Computed values

* LaPtGe in P-6m2: r2SCAN, harmonic ratio of upper to lower edge energy of the lowest-energy phonon gap with the r2SCAN meta-GGA (taken as 1 if gapless) 1.56, r2SCAN-calculated energy of zero-point motion 19.9 meV per atom, lattice vibrational entropy (r2SCAN, T = 298 K) 134.4 J/(mol K), isochoric heat capacity at 298 K from r2SCAN harmonic lattice dynamics 72.9 J/(mol K)
* ordered CdSe0.75S0.25 in P-43m: PET-OMAD-S (machine-learned potential) average linear thermal expansion coefficient at room temperature 3.353 10⁻⁶/K, mode-averaged Grüneisen parameter at room temperature 0.369, isobaric heat capacity Cp at room temperature 47.80 J/(mol K), 298.15 K entropy 83.66 J/(mol K)
* YB2C2 in P4/mbm: PBEsol, harmonic top-to-bottom frequency ratio of the lowest-lying gap in the PBEsol phonon spectrum (1 when there is no gap) 1.12, PBEsol zero-point energy 110.2 meV per atom, harmonic lattice entropy at 298 K from PBEsol phonons 60.5 J/(mol K)
* MoO8P2 in P1: PBEsol, harmonic, at constant volume harmonic lattice specific heat at 298 K computed with the PBEsol functional 177 J/(mol K)
* LiPd2Ga3 in P-3m1: r2SCAN, quasi-harmonic to first order, at constant pressure, with the electrons' part, if any constant-pressure heat capacity Cp at room temperature computed with the r2SCAN functional 147.6 J/(mol K)
* Hf4CN3 in Pm-3m: PET-OMAD-S (machine-learned potential) average linear thermal expansion coefficient at room temperature 6.144 10⁻⁶/K, mode-averaged Grüneisen parameter at room temperature 1.727, isobaric heat capacity Cp at room temperature 156.24 J/(mol K), 298.15 K entropy 170.48 J/(mol K)
* AlZnLi3S4 in P21: r2SCAN, harmonic ratio of upper to lower edge energy of the lowest-energy phonon gap with the r2SCAN meta-GGA (taken as 1 if gapless) 1.04, r2SCAN-calculated energy of zero-point motion 48.0 meV per atom, lattice vibrational entropy (r2SCAN, T = 298 K) 224.1 J/(mol K)
* NbH2 in P63mc: PBEsol, quasi-harmonic to first order, at constant pressure PBEsol specific heat at constant pressure at room temperature 31.5 J/(mol K)
* 2H-NbLiS2: PET-OMAD-S (machine-learned potential) frequency of the lowest Γ-point optical mode (negative values denote imaginary frequencies) 57.64 cm^-1, average linear thermal expansion coefficient at room temperature 12.99 10⁻⁶/K, CTE perpendicular to c at room temperature 7.385 10⁻⁶/K, linear thermal expansivity along c at room temperature 24.20 10⁻⁶/K, mode-averaged Grüneisen parameter at room temperature 1.313, isobaric heat capacity Cp at room temperature 87.32 J/(mol K)
* face-centered cubic Li: PET-OMAD-S (machine-learned potential) average linear thermal expansion coefficient at room temperature 38.70 10⁻⁶/K, mode-averaged Grüneisen parameter at room temperature 0.840, isobaric heat capacity Cp at room temperature 23.26 J/(mol K), 298.15 K entropy 26.49 J/(mol K); vs experiment: Li (Im-3m): Grüneisen parameter = 0.81; Li (Na type (bcc), Im-3m): standard entropy = 29.1 J/(mol K) (298 K); Li (bcc, Im-3m): linear thermal expansion coefficient = 46 10⁻⁶/K (300 K), heat capacity = 24.8 J/(mol K) (298 K)
* ZrCu2Tl2S4 in C2/m, element: Tl: a learned potential, harmonic, on a structure that the potential relaxed and DFT didn't MLIP ratio of the top to the bottom of the first phonon gap (1 if gapless) 1, zero-point vibrational energy (ZPVE) from a machine-learning interatomic potential 29.5 meV per atom, vibrational entropy at 298 K by a learned potential 347.4 J/(mol K), thallium phonon band centre from a machine-learned interatomic potential 45 cm^-1, one-dimensional root-mean-square displacement of thallium at 298 K (MLIP) 0.148 Å
* NaRhGe in P4/nmm, element: Rh: PBEsol, harmonic top-to-bottom frequency ratio of the lowest-lying gap in the PBEsol phonon spectrum (1 when there is no gap) 1.17, PBEsol zero-point energy 31.3 meV per atom, harmonic lattice entropy at 298 K from PBEsol phonons 98.4 J/(mol K), average Rh vibrational frequency (PBEsol) 168 cm^-1, Rh-sublattice mean force constant with the PBEsol functional 201 N/m, PBEsol rms displacement of Rh along one axis at 0 K 0.0358 Å
* Cr in Im-3m: DFT (PBEsol) average linear thermal expansion coefficient at room temperature 6.313 10⁻⁶/K, mode-averaged Grüneisen parameter at room temperature 1.614, isobaric heat capacity Cp at room temperature 22.54 J/(mol K), 298.15 K entropy 22.11 J/(mol K); vs experiment: linear thermal expansion coefficient = 6.2 10⁻⁶/K (bcc, 293 K), Grüneisen parameter = 1.19, heat capacity = 22.9 J/(mol K) (300 K), standard entropy = 23.8 J/(mol K) (bcc, 298 K)
* γ-CuBr in F-43m: DFT (PBEsol) average linear thermal expansion coefficient at room temperature 10.87 10⁻⁶/K, mode-averaged Grüneisen parameter at room temperature 0.979, isobaric heat capacity Cp at room temperature 48.78 J/(mol K), 298.15 K entropy 88.28 J/(mol K); vs experiment: linear thermal expansion coefficient = 15.4 10⁻⁶/K (300 K), heat capacity = 54.92 J/(mol K) (zincblende, single crystal, 300 K), standard entropy = 96.1 J/(mol K) (cubic, 298 K)
* Ba in Im-3m: DFT (PBE) average linear thermal expansion coefficient at room temperature 22.29 10⁻⁶/K, mode-averaged Grüneisen parameter at room temperature 0.869, isobaric heat capacity Cp at room temperature 26.22 J/(mol K), 298.15 K entropy 63.42 J/(mol K); vs experiment: linear thermal expansion coefficient = 20.6 10⁻⁶/K (298 K, CRC Handbook value), Grüneisen parameter = 0.9 (bcc), heat capacity = 28.1 J/(mol K) (298 K), standard entropy = 62.8 J/(mol K) (bcc, 298 K)
* szomolnokite (FeSO4·H2O) in C2/c, element: Fe: PET-OMat, harmonic (on a structure that the potential relaxed and DFT didn't) MLIP ratio of the top to the bottom of the first phonon gap (1 if gapless) 1.22, zero-point vibrational energy (ZPVE) from a machine-learning interatomic potential 134.5 meV per atom, vibrational entropy at 298 K by a learned potential 141.3 J/(mol K), lattice specific heat Cv at 298 K (harmonic phonons, ML potential) 131.4 J/(mol K), iron phonon band centre from a machine-learned interatomic potential 188 cm^-1
* rocksalt MgSe: DFT (PBE) average linear thermal expansion coefficient at room temperature 18.51 10⁻⁶/K, mode-averaged Grüneisen parameter at room temperature 1.801, isobaric heat capacity Cp at room temperature 48.70 J/(mol K), 298.15 K entropy 68.14 J/(mol K); vs experiment: heat capacity = 47.98 J/(mol K) (rock salt, 298 K), standard entropy = 62.76 J/(mol K) (rock salt, 298 K)
* NiYCaH5 in I4mm, element: H: a learned potential, harmonic, at constant volume, on a structure that the potential relaxed and DFT didn't lattice specific heat Cv at 298 K (harmonic phonons, ML potential) 101.6 J/(mol K)
* rocksalt ScP in Fm-3m: DFT (PBEsol) average linear thermal expansion coefficient at room temperature 9.223 10⁻⁶/K, mode-averaged Grüneisen parameter at room temperature 1.430, isobaric heat capacity Cp at room temperature 44.68 J/(mol K), 298.15 K entropy 46.38 J/(mol K)
* CsAc2CuSe3S in Cmcm, element: Cu: PBEsol, harmonic, at constant volume harmonic lattice specific heat at 298 K computed with the PBEsol functional 193.6 J/(mol K)
* RuNbSi in F-43m: PET-OMAD-S (machine-learned potential) frequency of the lowest Γ-point optical mode (negative values denote imaginary frequencies) 190.6 cm^-1, average linear thermal expansion coefficient at room temperature 9.001 10⁻⁶/K, mode-averaged Grüneisen parameter at room temperature 2.204, isobaric heat capacity Cp at room temperature 70.74 J/(mol K), 298.15 K entropy 92.97 J/(mol K)
* Ruddlesden-Popper MoSr2O4, double counting: following, kelvin: 600: PBEsol+DMFT at 600 K, paramagnetic paramagnetic DMFT band gap 0.0 eV, DFT+DMFT mass enhancement factor 2.2, DMFT Sommerfeld coefficient Cel/T per formula unit 15.1 mJ/(mol K²), largest persistent on-site moment along one axis in the paramagnetic DMFT solution 1.0 μ_B, largest DMFT instantaneous on-site magnetic moment (z component) 1.89 μ_B; vs experiment: MoSr2O4 (I4/mmm): band gap = 0 eV (a metal, no gap), Sommerfeld coefficient = 11.97 mJ/(mol K²) (below 10 K, by heat-pulse calorimetry, on a polycrystal)
* Na2O in Fm-3m: PET-OMAD-S (machine-learned potential) frequency of the lowest Γ-point optical mode (negative values denote imaginary frequencies) 237.8 cm^-1, average linear thermal expansion coefficient at room temperature 26.32 10⁻⁶/K, mode-averaged Grüneisen parameter at room temperature 1.430, isobaric heat capacity Cp at room temperature 69.45 J/(mol K), 298.15 K entropy 77.10 J/(mol K); vs experiment: heat capacity = 69.12 J/(mol K) (298 K), standard entropy = 75.06 J/(mol K) (298.15 K)
* Sn2AgSbTe4 in Cmmm, temperature: 300: PET-OMAD, anharmonic (SCPH), at 300 K (on a structure that the potential relaxed and DFT didn't) MLIP-based SCPH volume V at room temperature 29.45 Å³ per atom, MLP-based SCPH phonon entropy Sph at room temperature 402.4 J/(mol K)